{"compound": "C2H8I2N4S2", "space_group": "No. 15", "method": "r2SCAN+rVV10", "average volume per atom [A^3/atom]": 13.9, "experimental value": "volume = 14.51 Å³/atom (diffraction)"}
{"compound": "Co2NiCu", "space_group": "P21/m", "system": "-3% uniaxial strain along [100]", "method": "EAM (force field)", "average volume per atom [A^3/atom]": 11.1}
{"compound": "K2Mg3SiP4", "space_group": "No. 68", "system": "non-spin-polarized", "method": "HSE06", "average volume per atom [A^3/atom]": 24.6}
{"compound": "Sn3Se3S2Te", "space_group": "Cm", "method": "rev-vdW-DF2", "average volume per atom [A^3/atom]": 26.3}
{"compound": "K2ZrPoO6", "space_group": "No. 225", "method": "PBEsol", "average volume per atom [A^3/atom]": 13.9}
{"compound": "Zn4GaGe", "space_group": "No. 47", "method": "SG4", "average volume per atom [A^3/atom]": 15.5}
{"compound": "CsCl-type VRu", "method": "PET-OMat-S (machine-learned potential)", "average volume per atom [A^3/atom]": 13.6, "experimental value": "volume = 13.50 Å³/atom (diffraction)"}
{"compound": "CdAuS2", "space_group": "No. 65", "method": "r²SCAN", "average volume per atom [A^3/atom]": 20.1}
{"compound": "ErAgSi", "space_group": "P-62m", "method": "SevenNet-l3i5 (machine-learned potential)", "average volume per atom [A^3/atom]": 19.8}
{"compound": "La2IrGa2", "space_group": "No. 12", "method": "r²SCAN", "average volume per atom [A^3/atom]": 24.1}
{"compound": "Sm2O2(CN2)", "space_group": "No. 164", "method": "r²SCAN", "average volume per atom [A^3/atom]": 15.0}
{"compound": "CaSbO2Cl", "space_group": "P21/m", "method": "r2SCAN+D3(BJ)", "average volume per atom [A^3/atom]": 18.7}
{"compound": "ordered In0.5Al0.5Ni", "space_group": "No. 123", "method": "PBEsol", "average volume per atom [A^3/atom]": 13.3}
{"compound": "ScZrSe3", "space_group": "C2/m", "method": "r²SCAN", "average volume per atom [A^3/atom]": 23.8}
{"compound": "Hf3GeO8", "space_group": "No. 121", "method": "HSE06", "average volume per atom [A^3/atom]": 10.8}
{"compound": "Nd2CuTiO6", "space_group": "No. 14", "method": "r²SCAN", "average volume per atom [A^3/atom]": 12.0}